First-principles data

crystal	space group	case	functional	result	experiment
Cd4TeSe3	Cm	-	PET-OMAD-S (machine-learned potential)	directionally averaged linear coefficient of thermal expansion (CTE) at 300 K 4.302 ×10⁻⁶ K⁻¹; mean Gruneisen parameter ⟨γ⟩ (300 K) 0.453; heat capacity Cp at 300 K 193.60 J/(mol K); standard entropy at 298.15 K 357.92 J/(mol K)	-
geikielite (MgTiO3)	R-3, #148	-	PET-OMAD-S (machine-learned potential)	lowest optical phonon frequency at Γ (imaginary shown as negative) 214.9 cm⁻¹; directionally averaged linear coefficient of thermal expansion (CTE) at 300 K 8.667 ×10⁻⁶ K⁻¹; mean Gruneisen parameter ⟨γ⟩ (300 K) 1.428; heat capacity Cp at 300 K 93.70 J/(mol K); standard entropy at 298.15 K 76.45 J/(mol K)	linear thermal expansion coefficient 9.2 10⁻⁶/K (313 to 673 K, commercial dielectric ceramic grade), heat capacity 91.19 J/(mol K) (298 K), standard entropy 74.6 J/(mol K) (geikelite, 298.15 K)
orthorhombic LiCa2Pt2	Immm, #71	-	PBEsol, harmonic	ratio of upper to lower edge frequency of the lowest phonon band gap (PBEsol, 1 if no gap) 1.16; E_ZPE from PBEsol phonons 32.1 meV atom⁻¹; phonon entropy at 298 K calculated with the PBEsol functional 178.0 J/(mol K)	-
Ni2In3	P-3m1	-	PET-OMat, by thermodynamic integration	uMLIP-predicted melting point 950 K; ΔH_fus (uMLIP) 81.5 kJ/mol; solid-to-liquid volume change predicted by a foundation-model potential 8.1 %	-
trigonal NiPtInSb	P3m1, #156	-	r2SCAN, harmonic	r2SCAN first phonon gap ω_top/ω_bottom (no gap = 1) 1.08; r2SCAN ZPE 24.8 meV atom⁻¹; vibrational contribution to the entropy at 298 K using the r²SCAN functional 154.0 J/(mol K)	-
hexagonal LuAuSi	P-6m2, #187	element: Au	PBEsol, harmonic, at constant volume	vibrational heat capacity at 298 K from PBEsol harmonic phonon calculations 70.2 J/(mol K)	-
ZnV2O6	Pbcn	-	a learned potential, quasi-harmonic to first order, at constant pressure, on a structure that the potential relaxed and DFT didn't	heat capacity at constant pressure at 300 K by a learned potential 165.6 J/(mol K)	-
Li2LaIn	Fm-3m	-	a learned potential, quasi-harmonic to first order, at constant pressure, on a structure that the potential relaxed and DFT didn't	heat capacity at constant pressure at 300 K by a learned potential 92.4 J/(mol K)	-
KLuS2	R-3m	-	PET-OMAD-S (machine-learned potential)	lowest optical phonon frequency at Γ (imaginary shown as negative) 92.54 cm⁻¹; directionally averaged linear coefficient of thermal expansion (CTE) at 300 K 7.424 ×10⁻⁶ K⁻¹; basal-plane linear expansion coefficient α⊥ at 300 K 10.27 ×10⁻⁶ K⁻¹; linear expansion coefficient α∥c at 300 K 1.729 ×10⁻⁶ K⁻¹; mean Gruneisen parameter ⟨γ⟩ (300 K) 0.583; heat capacity Cp at 300 K 95.64 J/(mol K)	-
rocksalt HoSb	-	-	PBEsol, quasi-harmonic to first order, at constant pressure, with the electrons' part, if any	PBEsol specific heat at constant pressure at 300 K 49.4 J/(mol K)	-
cubic Li2MgTl	Fm-3m, #225	-	PBEsol	lowest optical phonon frequency at Γ (imaginary shown as negative) 133.6 cm⁻¹; directionally averaged linear coefficient of thermal expansion (CTE) at 300 K 35.77 ×10⁻⁶ K⁻¹; mean Gruneisen parameter ⟨γ⟩ (300 K) 1.605; heat capacity Cp at 300 K 95.56 J/(mol K); standard entropy at 298.15 K 132.28 J/(mol K)	-
Li2SrS2	P-3m1	-	PBEsol, harmonic	ratio of upper to lower edge frequency of the lowest phonon band gap (PBEsol, 1 if no gap) 1; E_ZPE from PBEsol phonons 43.8 meV atom⁻¹; phonon entropy at 298 K calculated with the PBEsol functional 129.0 J/(mol K)	-
Tm4IrHg3	P4/mmm	-	PBEsol, quasi-harmonic to first order, at constant pressure, with the electrons' part, if any	PBEsol specific heat at constant pressure at 300 K 204.0 J/(mol K)	-
rhombohedral Mg2SeS	R-3m, #166	-	a learned potential, quasi-harmonic to first order, at constant pressure, on a structure that the potential relaxed and DFT didn't	heat capacity at constant pressure at 300 K by a learned potential 94.4 J/(mol K)	-
rhombohedral Li4MgNi3O8	R-3m, #166	double counting: following, kelvin: 600	PBEsol+DMFT at 600 K	relative DMFT spectral weight of the magnetic ions at the poorer gap edge (taken as 0 for no gap or a gap set by a wide band) 0.0 %; electronic heat capacity coefficient by DMFT 48 mJ/(mol K²)	-
orthorhombic Nd(OH)3·2H2O	Pnma, #62	-	a learned potential, harmonic, at constant volume, on a structure that the potential relaxed and DFT didn't	lattice specific heat Cv at 298 K (harmonic phonons, ML potential) 164 J/(mol K)	-
tetragonal Sc2SbP	P4/mmm, #123	-	PET-OMAD-S (machine-learned potential)	directionally averaged linear coefficient of thermal expansion (CTE) at 300 K 10.56 ×10⁻⁶ K⁻¹; mean Gruneisen parameter ⟨γ⟩ (300 K) 1.507; heat capacity Cp at 300 K 94.12 J/(mol K); standard entropy at 298.15 K 124.00 J/(mol K)	-
cubic Li3Bi	Fm-3m, #225	-	PBEsol	lowest optical phonon frequency at Γ (imaginary shown as negative) 168.9 cm⁻¹; directionally averaged linear coefficient of thermal expansion (CTE) at 300 K 32.83 ×10⁻⁶ K⁻¹; mean Gruneisen parameter ⟨γ⟩ (300 K) 1.470; heat capacity Cp at 300 K 92.96 J/(mol K); standard entropy at 298.15 K 119.84 J/(mol K)	-
ScZr2Ga	P4/mmm	-	PET-OMat, quasi-harmonic to first order, at constant pressure (on a structure that the potential relaxed and DFT didn't)	heat capacity at constant pressure at 300 K by a learned potential 96.8 J/(mol K)	-
cubic TmNi4In	F-43m, #216	-	r2SCAN, quasi-harmonic to first order, at constant pressure, with the electrons' part, if any	constant-pressure heat capacity Cp at 300 K computed with the r2SCAN functional 147.6 J/(mol K)	-
orthorhombic ZrNi2Si2	Fmmm, #69	-	PBEsol	directionally averaged linear coefficient of thermal expansion (CTE) at 300 K 8.408 ×10⁻⁶ K⁻¹; mean Gruneisen parameter ⟨γ⟩ (300 K) 1.705; heat capacity Cp at 300 K 111.50 J/(mol K); standard entropy at 298.15 K 122.25 J/(mol K)	-
hcp Y	P63/mmc, #194	-	PBEsol	lowest optical phonon frequency at Γ (imaginary shown as negative) 89.57 cm⁻¹; directionally averaged linear coefficient of thermal expansion (CTE) at 300 K 7.170 ×10⁻⁶ K⁻¹; mean Gruneisen parameter ⟨γ⟩ (300 K) 0.667; heat capacity Cp at 300 K 25.75 J/(mol K); standard entropy at 298.15 K 44.48 J/(mol K)	linear thermal expansion coefficient 10.6 10⁻⁶/K (polycrystal, 295 K, CRC Handbook value), Grüneisen parameter 1, heat capacity 26.4 J/(mol K) (298 K), standard entropy 44.48 J/(mol K) (hcp, 298 K)
rocksalt TiC	Fm-3m, #225	-	r2SCAN, quasi-harmonic to first order, at constant pressure, with the electrons' part, if any	constant-pressure heat capacity Cp at 300 K computed with the r2SCAN functional 34.6 J/(mol K)	heat capacity 33.4 J/(mol K) (294.9 K, corrected for impurities)
TlCuS	P4/nmm	-	r2SCAN+rVV10, harmonic	r2SCAN first phonon gap ω_top/ω_bottom (no gap = 1) 1.25; r2SCAN ZPE 20.9 meV atom⁻¹; vibrational contribution to the entropy at 298 K using the r²SCAN functional 143.4 J/(mol K); harmonic heat capacity CV at 298 K (r2SCAN) 72.3 J/(mol K)	standard entropy 132.4 J/(mol K) (298 K, EMF of cells with a Cu+ solid electrolyte)